Computed values

formula & space group & system & theory & remark & enthalpy of formation [eV/atom] & measured \\
\hline
tetragonal Ba1 Co1 Pd1 Sb2 & P4/nmm, No. 129 & - & r2SCAN & - & -0.60 & - \\
monoclinic Fe3 Ni7 & C2/m, No. 12 & - & HSE06 & doubtful: it includes the strain energy of another functional's geometry & -0.22 & - \\
tetragonal Re5 V3 & P4/mmm, No. 123 & - & MS2 & doubtful: it includes the strain energy of another functional's geometry & -0.26 & - \\
tetragonal Co3 Mo1 & I4/mmm, No. 139 & - & PET-OMat-S (machine-learned potential) & - & 0.01 & Co3 Mo1 (P63/mmc): formation enthalpy = -21.2 kJ/mol (298 K, solid-electrolyte emf data) \\
stibnite Sb₂S₃ & - & - & r2SCAN+rVV10 & - & -0.32 & formation enthalpy = -36 kcal/mol (298 K) \\
hexagonal Co1 Ni2 Pd1 & P6̄m2, No. 187 & - & PBEsol & - & 0.07 & - \\
trigonal Ba1 O3 Ru1 & P3m1, No. 156 & - & r2SCAN & - & -2.02 & - \\
CsSnI2Br & Pmmm & - & r2SCAN & - & -1.25 & - \\
WₓHf₁₋ₓS₂ (x = 0.744) & R3m, No. 160 & configurationally random alloy & r2SCAN+rVV10 & The semilocal gap was 0.11 eV narrower at other k-points than at the end members' valleys, so the gap is too wide by about that & -1.02 & - \\
monoclinic Cu2 Ge1 Mg1 Se3 Te1 & Cm, No. 8 & - & r2SCAN & - & -0.51 & - \\
monoclinic Ga2 Pt1 Rh3 & P2/m, No. 10 & - & r2SCAN & - & -0.50 & - \\
orthorhombic Co1 Cu1 Sc2 Sn2 & Pmc2₁, No. 26 & - & r2SCAN & - & -0.47 & - \\
tetragonal In2 Sb1 Ti5 & I4/mmm, No. 139 & - & r2SCAN+rVV10 & - & -0.37 & - \\
hexagonal Hf3 N4 Ta1 & P6̄m2, No. 187 & - & r2SCAN & - & -1.69 & - \\
CaHfO3 & C2/m & - & PBEsol & - & -3.34 & CaHfO3 (Pnma): formation enthalpy = -425.1 kcal/mol (298 K) \\
orthorhombic Cl8 Pb2 Pu1 Tl1 & Pmmm, No. 47 & - & r2SCAN+rVV10 & - & -1.73 & - \\